DFT results

Task: estimate the r²SCAN+rVV10 result for CuTe₂Br in P2₁/c.
Answer: Pugh's ratio B/G 1.88, longitudinal sound velocity 2.60 km/s, transverse acoustic velocity 1.45 km/s, average elastic wave velocity v_m 1.61 km/s, Θ_D 157 K and theoretical minimum κ_L 0.33 W/mK

Q: What does r²SCAN+rVV10 give for the ZrNa₂I₆(0001) surface in R3̄?
A: The surface semilocal EA is 4.42 eV and the surface ionisation potential from a semi-local functional is 6.38 eV.

Task: estimate the GFN1-xTB (tight binding) result for ReWMo2Se8 in Imm2 (remark: doubtful: it relaxed to a cell whose proportions differ from the given one's by over 8%).
Answer: DOS within ~0.4 eV of E_F 0.266 states/eV per atom

Q: What does r²SCAN give for TaCrO₄ in Pmmm?
A: The K_0 is 235 GPa.
Experimentally, TaCrO4 (alloy, P42/mnm) has a bulk modulus of 181 GPa.

Task: estimate the r²SCAN result for ZnAuMgCa in F4̄3m.
Answer: reflectivity for light of wavelength 450 nm 72 %, reflectivity for light of wavelength 550 nm 85 %, reflectivity for light of wavelength 633 nm 87 % and reflectivity for light of wavelength 650 nm 88 %

Q: What does r²SCAN+rVV10 give for amorphous Ge₃₉S₆₁ (at.%) (remark: a learned potential made the glass)?
A: The ion-clamped dielectric constant is 5.85 and the static dielectric constant ε_0 is 9.68.

Task: estimate the r²SCAN + SOC result for electrons in the conduction band of Mo₂Ag₆O₇ClF₃ in P3m1.
Answer: thermoelectric power at 300 K and a carrier density of 1e+18 cm⁻³ -474 μV/K, thermoelectric power at 300 K and a carrier density of 1e+19 cm⁻³ -279 μV/K, thermoelectric power at 300 K and a carrier density of 1e+20 cm⁻³ -110 μV/K and thermoelectric power at 300 K and a carrier density of 1e+21 cm⁻³ -20 μV/K

Q: What does r²SCAN give for Li3Ga7 in R-3m?
A: The K_0 is 49 GPa.

Task: estimate the HSE06 result for Mg on Hf's site next to N on O's site in monoclinic HfO2 in P21/c.
Answer: total spin moment for q = +2 1 μB, total spin moment for q = +1 0 μB, total spin moment for q = 0 1 μB and total spin moment for q = -3 0 μB

Task: estimate the r²SCAN+U result for Ba₂MnP₂O₈ in P2₁/c.
Answer: 11 component of the elastic stiffness tensor in Voigt notation 91.6 GPa, 12 component of the elastic stiffness tensor in Voigt notation 49.6 GPa, 13 component of the elastic stiffness tensor in Voigt notation 40.5 GPa, 22 component of the elastic stiffness tensor in Voigt notation 107 GPa, 23 component of the elastic stiffness tensor in Voigt notation 68.7 GPa and 33 component of the elastic stiffness tensor in Voigt notation 121 GPa

Q: What does r²SCAN+U+rVV10 give for AuCoF₆ in P1̄?
A: The ∂E_g/∂p is -32.0 meV/GPa, the theoretical hydrostatic deformation potential of the gap (dE_g/dlnV) is 0.98 eV, the theoretical V(∂E_g^dir/∂V) is 0.84 eV, the normalized volume derivative of the magnetic moment, (V/M)(dM/dV) is 0.02 and the hydrostatic bulk modulus is 30.7 GPa.

Task: estimate the r²SCAN result for BaAc2TiN4 in Cmcm.
Answer: hull distance 50 meV per atom, E_coh per atom 5.47 eV per atom, density ρ 7.28 g/cm³ and formation energy with SOC -1.360 eV per atom

Q: What does r²SCAN give for AgYSrSe₃ in Cmcm ((100) plane strained biaxially by +1%)?
A: The electron effective mass is 0.69 mₑ.

Task: estimate the r²SCAN+rVV10 result for InZn₂Se₄ in I4̄.
Answer: average volume per atom 24.7 Å3/atom

Task: estimate the HSE06 result for SrBaTe₂ in R3̄m.
Answer: theoretical smallest valence-to-conduction band separation at the same k-point 2.93 eV, theoretical electronic band gap E_g with SOC included 2.03 eV and theoretical minimum direct band gap with spin-orbit coupling 2.66 eV

Q: What does r²SCAN give for the Mg₂SrP₂(101̄2) surface in P3̄m1 (outermost layer a half-occupied layer of Sr, subsurface Mg)?
A: The mean in-plane tensile surface stress is 0.2 N/m.